The first electron affinity of Cd is not positive, as its atom forms no stable anion.

Tables give the first electron affinity of In as 0.38 eV.

The element Sn has a first electron affinity of 1.11 eV.

The first electron affinity of Sb is 1.05 eV.

Te's first electron affinity is 1.97 eV.

The measured first electron affinity of I is 3.06 eV.

The first electron affinity of Xe is not positive, as its atom forms no stable anion.

The element Cs has a first electron affinity of 0.47 eV.

Ba's first electron affinity is 0.14 eV.

The measured first electron affinity of La is 0.56 eV.